[hybrid DFT (HSE06)] Al4CO4 [Cmc21], uniaxial strain ε = -1% along [100]: unit-cell parameter a = 5.676 angstrom, b = 8.587 angstrom, c = 9.122 angstrom, volumetric mass density = 2.748 g/cc, avg. NN distance rNN = 1.797 angstrom, minimum distance from C to its nearest neighbors = 1.892 angstrom [observed: Al4CO4 (Cmc21): a = 5.76, b = 8.537, c = 9.121 Å (diffraction, on the paper's own axes)]
[DFT (r2SCAN)] AuPtRhZr [Pmmm]: unit-cell parameter a = 3.845 angstrom, b = 4.056 angstrom, c = 4.200 angstrom, volumetric mass density = 14.86 g/cc, avg. NN distance rNN = 2.794 angstrom
[DFT (PBEsol)] LiAlPO5H [P-1]: unit-cell parameter a = 5.028 angstrom, b = 5.213 angstrom, c = 7.033 angstrom, unit-cell parameter α = 106.39 degrees, lattice angle β = 109.06 degrees, unit cell angle ∠(a, b) = 98.31 degrees [observed: a = 5.18, b = 7.15, c = 5.04 Å (triclinic montebrasite, structure determination from earlier work, on the paper's own axes)]
[hybrid DFT (HSE06)] CuBa2AsO [P21/m]: unit-cell parameter a = 6.990 angstrom, b = 4.218 angstrom, c = 8.799 angstrom, volumetric mass density = 5.777 g/cc, avg. NN distance rNN = 2.384 angstrom, cell angle beta (conventional cell) = 108.0 degrees
[revPBE] ZnNa2Ge2Se6 [I4/mcm]: unit-cell parameter a = 8.189 angstrom, c = 19.303 angstrom [observed: a = 7.757, c = 18.734 Å (293 K, diffraction)]
[DFT (r2SCAN)] Ti3GaC [C2/m], Mg substituting for Ti (next to 1 C), 1 in 18: unit-cell parameter a = 10.70 angstrom, b = 3.109 angstrom, c = 8.902 angstrom, average distance from the dopant site to its nearest neighbor = 2.211 angstrom, volumetric strain based on volume per atom = 0.902 %
[DFT (PBEsol)] NiVBaP2 [I-4m2], ε_biax = +1.6% in the (110) plane: unit-cell parameter a = 3.874 angstrom, c = 12.71 angstrom, volumetric mass density = 5.379 g/cc, avg. NN distance rNN = 2.507 angstrom, minimum distance from V to its nearest neighbors = 2.302 angstrom, distance from vanadium to the furthest atom in its first coordination sphere = 2.302 angstrom
[HSE06+D3] alpha-LaC2: unit-cell parameter a = 3.888 angstrom, c = 6.502 angstrom [observed: a = 3.93, c = 6.56 Å (C11)]
[DFT (r2SCAN)] BiInO4 [P2/c], ε_biax = +3% in the (001) plane: unit-cell parameter a = 5.095 angstrom, b = 6.052 angstrom, c = 5.253 angstrom, volumetric mass density = 7.954 g/cc, avg. NN distance rNN = 2.095 angstrom, minimum distance from Bi to its nearest neighbors = 2.068 angstrom
[DFT (r2SCAN)] Pb2ZnBa [I4/mmm]: unit-cell parameter a = 5.195 angstrom, c = 17.82 angstrom, volumetric mass density = 8.521 g/cc, avg. NN distance rNN = 3.300 angstrom, minimum distance from Ba to its nearest neighbors = 3.278 angstrom, distance from barium to the furthest atom in its first coordination sphere = 3.821 angstrom
[hybrid DFT (HSE06)] Ag2MgGeS4 [I-4], Se incorporated on the S sublattice, substituted fraction x = 1/16: unit-cell parameter a = 5.791 angstrom, c = 10.87 angstrom, mean dopant-site bond length (CN = 4) = 2.560 angstrom, volumetric strain based on volume per atom = 0.894 %
[DFT (r2SCAN)] Nb2W5 [R-3m]: unit-cell parameter a = 4.526 angstrom, c = 19.43 angstrom, volumetric mass density = 15.97 g/cc, avg. NN distance rNN = 2.740 angstrom, minimum distance from Nb to its nearest neighbors = 2.773 angstrom, distance from niobium to the furthest atom in its first coordination sphere = 2.823 angstrom
[DFT (r2SCAN)] CuAg2SbTe4 [I-42m], Mg incorporated on the Cu sublattice, substituted fraction x = 1/5: unit-cell parameter a = 6.288 angstrom, c = 12.91 angstrom, mean dopant-site bond length (CN = 4) = 2.818 angstrom, volumetric strain based on volume per atom = 1.848 %
[r²SCAN+rVV10] double perovskite NbAlCa2O6: unit-cell parameter a = 5.347 angstrom, b = 5.412 angstrom, c = 9.275 angstrom, lattice angle β = 125.08 degrees [observed: a = 5.374, b = 5.414 Å (X-ray powder diffraction, on the paper's own axes)]
[hybrid DFT (HSE06)] ZrGeO4 [I41/a]: unit-cell parameter a = 4.863 angstrom, c = 10.55 angstrom, volumetric mass density = 6.065 g/cc, avg. NN distance rNN = 1.829 angstrom, minimum distance from O to its nearest neighbors = 1.767 angstrom, distance from oxygen to the furthest atom in its first coordination sphere = 1.767 angstrom [observed: a = 4.871, c = 10.57 Å (scheelite)]
[DFT (r2SCAN)] matlockite-type LaOCl: unit-cell parameter a = 4.129 angstrom, c = 6.952 angstrom [observed: a = 4.109, c = 6.865 Å (PbFCl type)]
[DFT (PBEsol)] Cd2SSe [P-1], Cl incorporated on the Se sublattice (site 2 of 2), substituted fraction x = 1/9: unit-cell parameter a = 3.893 angstrom, b = 7.809 angstrom, c = 8.731 angstrom, mean dopant-site bond length (CN = 6) = 2.877 angstrom, volumetric strain based on volume per atom = 0.207 %
[DFT (r2SCAN)] rocksalt InP, W incorporated on the In sublattice, 25% W doping: unit-cell parameter a = 5.418 angstrom, mean dopant-site bond length (CN = 6) = 2.712 angstrom, volumetric strain based on volume per atom = -4.039 %
[DFT (PBEsol)] AsI3 [R-3] (remark: it relaxed far from the starting structure): unit-cell parameter a = 7.082 angstrom, c = 20.211 angstrom [observed: a = 7.248, c = 21.548 Å (rhombohedral)]
[hybrid DFT (HSE06)] 3R-AlAgO2, uniaxial strain ε = -0.8% along [1-100]: unit-cell parameter a = 2.873 angstrom, c = 18.34 angstrom, volumetric mass density = 6.305 g/cc, avg. NN distance rNN = 1.958 angstrom, minimum distance from Al to its nearest neighbors = 1.910 angstrom, distance from aluminum to the furthest atom in its first coordination sphere = 1.922 angstrom [observed: unstrained AlAgO2 (3-layer polytype, R-3m): a = 2.89, c = 18.27 Å (powder)]
[DFT (PBEsol)] CoBa2Ge [Cm]: unit-cell parameter a = 7.278 angstrom, b = 4.203 angstrom, c = 9.049 angstrom, volumetric mass density = 5.062 g/cc, avg. NN distance rNN = 2.827 angstrom, average distance between Co and its 3 nearest neighbours = 2.426 angstrom
[DFT (r2SCAN)] Sc6Ga2N [Fm-3m]: unit-cell parameter a = 8.775 angstrom, volumetric mass density = 4.160 g/cc, avg. NN distance rNN = 2.369 angstrom
[DFT (r2SCAN)] AlRuSr2O6 [Fm-3m], La incorporated on the Sr sublattice, substituted fraction x = 1/8 (remark: not the ground state): unit-cell parameter a = 7.710 angstrom, mean dopant-site bond length (CN = 12) = 2.682 angstrom, volumetric strain based on volume per atom = 0.129 %
[DFT (r2SCAN)] ScAuIn5 [P4/mmm], -2% uniaxial strain along [001]: unit-cell parameter a = 4.787 angstrom, c = 7.115 angstrom, volumetric mass density = 8.311 g/cc, avg. NN distance rNN = 2.929 angstrom, minimum distance from Au to its nearest neighbors = 2.851 angstrom, distance from gold to the furthest atom in its first coordination sphere = 2.851 angstrom
[DFT (r2SCAN)] PdRh2Ru [P4/mmm], Cu incorporated on the Ru sublattice, substituted fraction x = 1/8: unit-cell parameter a = 2.694 angstrom, c = 7.671 angstrom, mean dopant-site bond length (CN = 12) = 2.657 angstrom, volumetric strain based on volume per atom = -0.284 %
[DFT (PBEsol)] Mn4ZrHf [F-43m]: unit-cell parameter a = 6.905 angstrom, volumetric mass density = 9.874 g/cc, avg. NN distance rNN = 2.580 angstrom, minimum distance from Zr to its nearest neighbors = 2.863 angstrom, distance from zirconium to the furthest atom in its first coordination sphere = 2.990 angstrom
[DFT (PBEsol)] InAlBSb3 [P1], Cm order with 71% unlike pairs: unit-cell parameter a = 4.150 angstrom, b = 6.073 angstrom, c = 7.303 angstrom, volumetric mass density = 5.403 g/cc, avg. NN distance rNN = 2.442 angstrom
[r²SCAN+rVV10] ScGeSbSe4 [R3m]: unit-cell parameter a = 3.901 angstrom, c = 39.98 angstrom, volumetric mass density = 5.250 g/cc, avg. NN distance rNN = 2.687 angstrom, minimum distance from Sb to its nearest neighbors = 2.741 angstrom, distance from antimony to the furthest atom in its first coordination sphere = 3.064 angstrom
[r²SCANh] chalcopyrite InAgS2: unit-cell parameter a = 5.897 angstrom, c = 11.304 angstrom [observed: a = 5.828, c = 11.19 Å (chalcopyrite, L.T., 298 K)]
[DFT (r2SCAN)] NiPtTi2Ge2 [P-4m2]: unit-cell parameter a = 4.072 angstrom, c = 5.861 angstrom
[DFT (r2SCAN)] CuAl2-type In2Ag, As incorporated on the In sublattice, substituted fraction x = 1/16: unit-cell parameter a = 6.867 angstrom, c = 5.659 angstrom, mean dopant-site bond length (CN = 15) = 3.337 angstrom, volumetric strain based on volume per atom = -1.069 %
[DFT (r2SCAN)] Rh4TiMg3 [P4/mmm]: unit-cell parameter a = 4.339 angstrom, c = 6.202 angstrom, volumetric mass density = 7.573 g/cc, avg. NN distance rNN = 2.653 angstrom